Ca₃AlO in Pm3̄m; DFT-r2SCAN; computed energy band gap: 0.0 eV
Si₄H₈N₂S₂ in C2/c; DFT-HSE06; computed energy band gap: 4.3 eV
Sr₂PdHg in P2₁/m; r2SCAN+rVV10; computed energy band gap: 0.0 eV
Pt2Mo-type VNi₂; DFT-HSE06; computed energy band gap: 0.0 eV
SrLaGa₂ in P2₁/m, (010) face, 8.7 Å slab; DFT-HSE06; computed energy band gap: 0.0 eV
Nd₂Ti₄O₁₁ in C2/c; DFT-HSE06 (remark: 4f levels left out); computed energy band gap: 4.9 eV
Mg2Zn3S4Se in R3m; DFT-HSE06; computed energy band gap: 2.9 eV
HfSn₂Te₆ in P3̄m1; HSE06+D3(BJ); computed energy band gap: 0.0 eV
Cs₃AgAu₂As₂ in C2/m; HSE06 with spin-orbit coupling; computed energy band gap: 1.6 eV
TiV₂W in Immm, (100) in-plane biaxial strain of -1%; vdW-DF3-opt2; computed energy band gap: 0.0 eV
LiInS₂ in P4̄m2; DFT-PBEsol; computed energy band gap: 1.8 eV [lab value: LiInS2 (orthorhombic, Pna21): band gap = 3.57 eV (direct)]
MgTi₃V₂Si₂O₁₆ in P2₁/c; DFT-r2SCAN; computed energy band gap: 2.9 eV
TlInAs₂O₇ in P1̄; DFT-r2SCAN; computed energy band gap: 3.9 eV
LaScZn₂ in Fm3̄m; DFT-r2SCAN; computed energy band gap: 0.0 eV
Al₃As₂Sb in P3m1, pressurized to 2 GPa; B3LYP; computed energy band gap: 1.7 eV
Li₇SbO₆ in P1; DFT-HSE06; computed energy band gap: 5.6 eV
scheelite ScVO₄; OFR2; computed energy band gap: 2.5 eV [lab value: ScVO4 (I41/amd): optical gap = 3.49 eV (77 K, lowest band of the luminescence excitation spectrum)]
MgCoGe in P4/nmm, (001) in-plane biaxial strain of +0.75%; HISS; computed energy band gap: 0.0 eV
Y6Ge2Te3Se in C2; DFT-HSE06; computed energy band gap: 0.0 eV
KCuFe(PO₄)₂ in P2₁/c; DFT-HSE06; computed energy band gap: 3.9 eV
Co5Ni4Rh in P1; DFT-r2SCAN; computed energy band gap: 0.0 eV
BaSrAg₃ in Cmcm; DFT-r2SCAN; computed energy band gap: 0.0 eV
Mg₂Sc₆O in Fm3̄m, (110) in-plane biaxial strain of -3%; HSE12s; computed energy band gap: 0.0 eV
BaAgBi in P63/mmc, +3% biaxial strain in the (11-20) plane; PBE0 (remark: doubtful: the k-points may have missed a band edge, or a crossing of bands); computed energy band gap: 0.8 eV
Cs₂PdBr₄ in I4/mmm; DFT-HSE06; computed energy band gap: 3.0 eV
Hf₂NbC₃ in P3̄m1, uniaxial strain ε = -0.8% along [0001]; DFT-HSE06; computed energy band gap: 0.0 eV
CuIn₅Se₈ in P4̄2m; DFT-HSE06; computed energy band gap: 1.1 eV [lab value: CuIn5Se8 (P-42m): band gap = 1.32 eV (film)]
Cs3(AsF6)F in P4/mbm; DFT-HSE06; computed energy band gap: 1.8 eV
Rb₂TeSe₄ in C2/m; GW (G0W0 from r2SCAN); computed energy band gap: 2.0 eV
PbGe₄O₉ in C2, uniaxial strain ε = +3.6% along [100]; DFT-HSE06; computed energy band gap: 5.2 eV
In4AsPSb2 in Cm; DFT-HSE06; computed energy band gap: 0.3 eV
La₂ZnRuO₆ in P2₁/m; DFT-r2SCAN; computed energy band gap: 0.7 eV